Formula  Space group  System  lab value  Method  V/N [Å^3/atom]
In4NP2As  P3m1  -  -  PBEsol  23.4
IrCu₂Al₄  Cmmm  at 6 GPa  -  PBEsol  13.7
In₄AlN₄Sb  R3m  -  -  rev-vdW-DF2  18.2
VZnSn₄  P4/mcc  -  -  r2SCAN  21.8
ordered Rb₀.₅K₀.₅SbO₂  C2  -  -  r2SCAN  20.1
KTh₂Se₆  Immm  -  -  r²SCAN+rVV10  28.4
RuC4O4  Ibam  -  RuC4O4 (P21/c): volume 15.85 Å³/atom (293 K, diffraction)  r²SCAN+rVV10  15.0
Tb₂Ti₂O₅S₂  I4/mmm  -  volume 14.89 Å³/atom (diffraction)  r2SCAN  14.9
GaB₃As₄  R3m  at 10 GPa  -  PET-MAD-S 1.6 (machine-learned potential)  14.5
TiCo₂Sn  P4/mmm  +1% biaxial strain in the (001) plane  unstrained TiCo2Sn (Fm-3m): volume 13.96 Å³/atom (diffraction)  MACE-MPA-0 (machine-learned potential)  14.3
monoclinic NiP2  C2/c  -  volume 14.50 Å³/atom (diffraction)  vdW-DF2  16.6
chalcopyrite LiGaTe₂  I4̄2d  -  -  PBEsol  29.4
HfSnS4  I-4  -  -  r2SCAN  29.4
ordered Cs₀.₅Rb₀.₅AgCdSe₂  P4̄m2  1 + 1 superlattice  -  HSE06  29.0
Mg2ZnIn  Pmmm  -  -  r2SCAN  20.1
KScTeSe  P1  -  -  TM  28.7
ordered In₀.₂₅Ga₀.₇₅P₀.₇₅Sb₀.₂₅  P3m1  at 3 GPa  -  SOGGA  22.3
BaInAlF₆  P312  -  -  r2SCAN  18.3
MnFeCoSi  F-43m  -  -  r2SCAN  10.8
Ba2Ga2TaNbO10  P-1  -  -  r2SCAN  14.3
NbH  Cmme  -  -  r2SCAN  10.4
wurtzite ZnS  -  -  volume 19.81 Å³/atom (diffraction)  LDA  18.7
ordered Ta₀.₅Nb₀.₅MnNi₂  P4/mmm  1 + 1 superlattice  -  MS-B86bl  12.5
Zr₈OsRu  P1̄  +0.8% uniaxial strain along [001]  -  r2SCAN  20.8